Calculated properties

r2SCAN+U run on SrNi2V2O8 (No. 148) finished: gap slope with pressure = -6.3 meV/GPa, theoretical gap slope with log volume = 0.49 eV, theoretical least direct gap slope with log volume = 0.48 eV, log moment slope with log volume = 0.05, hydrostatic bulk modulus = 76.9 GPa
HSE06 run on Li2Sr4Si4ON8 (No. 128) finished: theoretical least direct gap = 3.66 eV, theoretical band gap with spin-orbit coupling = 3.66 eV
r²SCAN run on CrN (P-6m2) finished: magnetic moment = 0.0 μB/atom
r²SCAN run on RbGdTe2O8 (No. 15) finished: mean Bader charge (Rb) = 0.87 e, mean Bader charge (Gd) = 2.26 e, mean Bader charge (Te) = 3.42 e, mean Bader charge (O) = -1.25 e
MVS run on ordered AgTe0.5S0.5 (No. 36) finished: density of states within about 0.4 eV of the Fermi level = 0.068 states/eV per atom
r2SCAN+rVV10 run on cubic Al (100) on top of orthorhombic Nb2B3 (010) finished: work of separation = 3.86 J/m², shortest distance across = 2.51 Å, contact potential = 0.274 eV
r2SCAN+U+rVV10 run on Mn2NF3 (F-43m) finished: shear modulus = 22 GPa, Young's modulus = 60 GPa
GGA-PBEsol run on SnTiGe2Te2 (No. 99), -1.2% axial strain in the [001] direction finished: lowest optical phonon at the zone centre (negative if imaginary) = 41.13 cm⁻¹
r2SCAN+rVV10 run on CuGa2AsTe2 (No. 8) finished: formation energy = -0.3 eV/atom
r²SCAN run on VO(AsO4) (Pna21) finished: electron density of states mass = 8.3 m_e, effective density of conduction states at 300 K = 5.9e+20 per cm³, distance to the next conduction band = 0.00 eV, hole mass = 11 m_e, hole density of states mass = 15 m_e, effective density of valence states at 300 K = 1.5e+21 per cm³
r2SCAN+U run on vanadium(III) oxyfluoride (VOF) (No. 10) finished: theoretical band gap = 0.2 eV
r2SCAN+U run on Ba5Y8Mn4O21 (No. 87) finished: bulk over shear modulus = 2.04, longitudinal sound speed = 5.91 km/s, transverse sound speed = 3.22 km/s, mean sound speed = 3.59 km/s, Debye temperature = 437 K, minimum lattice thermal conductivity = 1.2 W/(m K)
r2SCAN+rVV10 run on K2TmSbTe4 (P2/m) finished: nearest neighbours (Tm–Te) = 3.05 Å, nearest neighbours (Sb–Te) = 3.08 Å, nearest neighbours (K–Te) = 3.48 Å
r²SCAN run on Sc12Fe6Bi (No. 204) finished: plasma frequency = 1.74 eV, rms Fermi velocity = 1.54 ×10⁵ m/s, resistivity times mean free path = 28.8 ×10⁻¹⁶ Ω m², spin polarisation of current = 29 %
HSE06 with spin–orbit coupling run on SrTiTeO6 (No. 149), conduction electrons finished: Seebeck coefficient at 300 K (doping 1e+18 per cm³) = -489 μV/K, Seebeck coefficient at 300 K (doping 1e+19 per cm³) = -294 μV/K, Seebeck coefficient at 300 K (doping 1e+20 per cm³) = -124 μV/K, Seebeck coefficient at 300 K (doping 1e+21 per cm³) = -36 μV/K
r2SCAN+U run on MnF4 (I41/a) (remark: the magnetic order is undecided) finished: largest atomic moment = 2.36 μB, magnetisation = 0.00 T, lead of parallel spins over the best other order = 0.0 meV per magnetic atom
r2SCAN+rVV10 run on NiRh3Se8 (C2/m) finished: absorption of a small sphere in water (400 to 700 nm) = 16 μm²/μm³, absorption of a small sphere in water (700 to 1350 nm) = 6.2 μm²/μm³
r²SCAN run on Cu3AuZn6 (No. 11) finished: plasma frequency = 7.58 eV, rms Fermi velocity = 10.9 ×10⁵ m/s, resistivity times mean free path = 9.78 ×10⁻¹⁶ Ω m², lowest plasma frequency = 6.80 eV, highest plasma frequency = 8.39 eV, resistivity times mean free path along best axis = 8.12 ×10⁻¹⁶ Ω m²
PET-OMat-S (machine-learned potential) run on GaIn6Sb2As5 (No. 160) finished: lowest optical phonon at the zone centre (negative if imaginary) = 21.21 cm⁻¹
HSE06 run on ScAl3C3 (Pnma) finished: theoretical least direct gap = 1.00 eV
r2SCAN+rVV10 run on Bi3Te4 (Cmmm) finished: formation energy = -0.2 eV/atom
r²SCAN run on Sr2Pd4InSn (No. 164) finished: states at Fermi level with spin-orbit coupling = 0.47 per eV per atom
r2SCAN with HSE06 band edges run on ZnIn2SnP4 (I-42m), Sn on In's site, in the growth that favours it most finished: formation energy with Fermi level in mid gap = -0.03 eV
r²SCAN run on SnW2O8 (No. 13) finished: mean phonon frequency (Sn) = 201 cm-1, mean phonon frequency (W) = 199 cm-1, mean phonon frequency (O) = 492 cm-1
r²SCAN run on RbIr(PO4)2 (No. 148), 193Ir Mössbauer parameters finished: isomer shift against Ir metal (Ir) = -0.66 mm/s
r²SCAN run on HfZrTiRh (No. 44) finished: elastic constant (C11) = 186 GPa, elastic constant (C12) = 110 GPa, elastic constant (C13) = 96.2 GPa, elastic constant (C22) = 201 GPa, elastic constant (C23) = 104 GPa, elastic constant (C33) = 194 GPa
r2SCAN+U run on BiMnO(PO4) (No. 14) finished: isochoric specific heat at 298 K = 0.384 J/(g K)
r²SCAN run on Y3Pd2 (No. 148) finished: states at the Fermi level per eV per atom of its element (Y 4d) = 1.27, states at the Fermi level per eV per atom of its element (Pd 4d) = 0.13
r²SCAN run on Au2Bi (No. 139) finished: volume = 22 Å³/atom [measured: Au2Bi (Fd-3m): volume = 20.87 Å³/atom (diffraction)]
r²SCAN run on U4PS3 (No. 166) finished: magnetic moment = 1.3 μB/atom
r2SCAN+rVV10 with HSE06 band edges run on CdGa4Sb4Se (No. 160), N at the Se position finished: transition level above valence band (0/-1) = 0.03 eV, transition level below conduction band (0/-1) = 0.77 eV
r²SCAN run on Ca4Ga5As (No. 38) finished: theoretical band gap = 0.0 eV